Computed values

α-Al₄SiC₄, +1% uniaxial deformation along [11̄00]
functional: rMGGAC
calculated smallest valence-to-conduction band gap at the same k-point: 2.314 eV
experimental value: unstrained Al4SiC4 (hexagonal wurtzite-type Al4SiC4, P63mc): smallest direct gap 3.2 eV (phase modulated spectroscopic ellipsometry)